| crystal | space group | system | functional | remark | result | expt. |
|---|---|---|---|---|---|---|
| EuB2F8 | C2/m | - | r2SCAN | - | electron effective mass m* 0.99 m0 | - |
| Nb8N | P4_2/mnm | - | HSE06 | - | DOS within ~0.4 eV of EF 0.684 states/eV per atom | - |
| Cu2O | Pn-3m | +3% (111) biaxial strain | PBEsol | without LO-TO splitting | highest Γ-point phonon frequency 646 cm^-1 | unstrained Cu2O (cuprite, Pn-3m): highest zone-centre phonon 605 cm⁻¹ (single crystal, infrared reflectance with Kramers-Kronig transformation) |
| MgV4Ir5 | P4/mmm | - | r2SCAN | - | ΔHf -0.54 eV per atom | - |
| Ba4PBiO | I4mm | Sb at the Bi position (Sb_Bi), substituted fraction x = 1/5 | r2SCAN | - | energy of substitution -0.30 eV | - |
| NbGaSrBaO6 | F-43m | periodic 1/1 multilayer | SevenNet-0 (machine-learned potential) | - | θD from the mean sound velocity 493.5 K | - |
| wulfenite (PbMoO4) | I41/a | - | r2SCAN | - | calculated density 6.79 g cm⁻³; E_compound − E_competing phases -87 meV per atom; atomization energy per atom 5.28 eV per atom | density 6.95 g/cm³ (X-ray density) |
| C2HI5 | Pnma | under 1.5 GPa pressure | r²SCAN+D3(BJ) | - | average volume per atom 28.6 Å³ per atom | - |
| Ru3Nb2Ge2 | R3m | - | HSE06 + spin-orbit coupling | - | Seebeck coefficient Sa of the undoped material at 600 K -77 μV K⁻¹; Seebeck coefficient Sa of the undoped material at 900 K -52 μV K⁻¹; undoped c-axis Seebeck coefficient at 600 K -561 μV K⁻¹; undoped c-axis Seebeck coefficient at 900 K -374 μV K⁻¹ | - |
| TlCsIBr | R3m | - | r²SCAN+rVV10 | - | electron effective mass in the ab plane 0.35 m0; conduction-band effective mass along c 0.54 m0 | - |
| TiCoCuZn | F-43m | - | r2SCAN | - | interband imaginary permittivity ε″ at 3 eV 14; interband imaginary permittivity ε″ at 5 eV 8.1 | - |
| Pu3InBa4O12 | P-1 | - | r²SCAN+U | - | average volume per atom 16.3 Å³ per atom | - |
| GaLa2Si2 | P4/mbm | - | HSE06 | - | lowest optical phonon frequency at Γ (imaginary shown as negative) 60.73 cm^-1 | - |
| GaSnO(BO3) | Pnma | at 600 K | r2SCAN | - | phonon frequency below which 50% of the heat is carried for a grain size of 100 nm 63 cm^-1; phonon frequency below which 90% of the heat is carried for a grain size of 100 nm 263 cm^-1 | - |
| PbSnCa6NF | F-43m | - | B3PW91 | - | mixing energy relative to Ca6Pb2NF and Ca6Sn2NF in the Fm-3m structure 0.288 meV per atom | - |
| La4N2Te2Se | C2/m | - | r²SCAN and r²SCAN+rVV10 | - | ion-clamped dielectric constant 7.67; ε_ion 12.6; real part of the refractive index 2.77; birefringence 0.108; sub-gap reflectivity R 0.220; clamped-ion polarisability 40.4 Å³ per formula unit | - |
| GdMoO4Cl | C2/m | at 300 K | r2SCAN | - | phonon frequency below which 50% of the heat is carried for a grain size of 100 nm 48 cm^-1; phonon frequency below which 90% of the heat is carried for a grain size of 100 nm 214 cm^-1 | - |
| RhCa3KO6 | R-3c | - | r2SCAN | - | abs(CQ) for Ca 4.12 MHz; highest Ca NQR frequency 0.841 MHz; Vzz at the Rh nucleus -18.9 ×10²¹ V/m²; Rh quadrupolar asymmetry parameter ηQ 0.00; Vzz at the O nucleus 8.79 ×10²¹ V/m²; O quadrupolar asymmetry parameter ηQ 0.50 | - |
| Cd2FeNpO6 | P-1 | - | r²SCAN+U | - | magnetisation μ0M 0.45 T | - |
| Pr2Si2O7 | P21/c | - | r2SCAN | 4f levels left out | energy above the convex hull 0.0 meV per atom; calculated density 4.83 g cm⁻³ | density 4.86 g/cm³ (type G (pseudo-orthorhombic, P21/n), powder, 293 K, pycnometer) |
| Cd8Te7S | F-43m | - | r²SCAN+rVV10 | - | calculated density 5.68 g cm⁻³; E_compound − E_competing phases 19 meV per atom; atomization energy per atom 2.47 eV per atom | - |
| Sr6YMn0.25Sc0.75(BO3)6 | P-1 | random alloy | r²SCAN+U | - | ΔHf -3.23 eV per atom | - |
| C13H16N2O2S | P-1 | - | r²SCAN+rVV10 | - | electron effective mass at 7° from the b axis 2.7 m0; conduction-band effective mass 5° off the bc-plane normal 4.6 m0; electron effective mass at 7° from the normal to the ab plane 11 m0 | - |
| Ca4Al6CrO16 | I-4 | - | r2SCAN | signs depend on the cell's orientation | linear electrooptic coefficient r41 (ionic term) 0.94 pm/V; linear electrooptic coefficient r63 (ionic term) 0.56 pm/V; linear electrooptic coefficient r51 (ionic term) 0.11 pm/V; linear electrooptic coefficient r13 (ionic term) 0.16 pm/V | - |
| InRbBr6 | P1 | - | r²SCAN+rVV10 | - | energy above the convex hull 44 meV per atom; atomization energy per atom 2.54 eV per atom; calculated density 3.97 g cm⁻³ | - |
| AgTaW3S8 | P63/mmc | - | r2SCAN | - | calculated density 7.17 g cm⁻³; atomization energy per atom 5.37 eV per atom | - |
| zinc-blende GaAs | - | complex formed by Zn at the Ga position and Mg at the Ga position (Zn_Ga–Mg_Ga) | HSE06 | Mg_Ga–Zn_Ga(-1) may not be converged | association energy (EF at the VBM, energy released on pairing) -0.02 eV; association energy (neutral pair from neutral constituents, energy released on pairing) -0.02 eV | - |
| Tl2SeHI | P2_1/m | - | r²SCAN+rVV10 | - | energy above the convex hull 14 meV per atom; atomization energy per atom 2.66 eV per atom; calculated density 7.01 g cm⁻³; energy of formation including the spin-orbit interaction -0.365 eV per atom | - |
| Fe2Cu2Ge4O13 | P2_1/m | - | r²SCAN+U and HSE06 | - | frequency of the highest polar LO mode 1027 cm^-1 | - |
| wurtzite InP | P6_3mc | - | DD-RSH-CAM with spin-orbit coupling | - | offset of the lowest direct gap above the band gap calculated with DD-RSH-CAM 0.00 eV | - |
| In2Ba4Te2Se5 | P4/mbm | 600 K | r²SCAN+rVV10 | - | phonon thermal conductivity in the a direction inside one 100 nm grain 0.49 W/mK; κL along b in a single 100 nm grain 0.49 W/mK; lattice thermal conductivity along the c axis within a single 100 nm grain 0.48 W/mK | - |
| (10-2)-oriented monoclinic MnSb2S4 surface | - | Sb termination above S, S, S and S | r²SCAN+rVV10 | - | local magnetic moment of the topmost Mn atoms 4.29 μ_B | - |